DFT results

[r2SCAN] Ba2 Cd1 O6 Te1 (Fm-3m, #225): average volume per atom = 14.7 Å3/atom
[EAM (force field)] Fe3Al (I4/mmm), -2% biaxial strain in the (001) plane: average volume per atom = 12.3 Å3/atom
[r²SCAN+U] 3R-LaCuO2: average volume per atom = 18.1 Å3/atom [experiment: volume = 18.10 Å³/atom (diffraction)]
[r2SCAN] Au2 In2 Sr1 (Pnma, #62): average volume per atom = 24.8 Å3/atom [experiment: volume = 24.10 Å³/atom (273 K, diffraction)]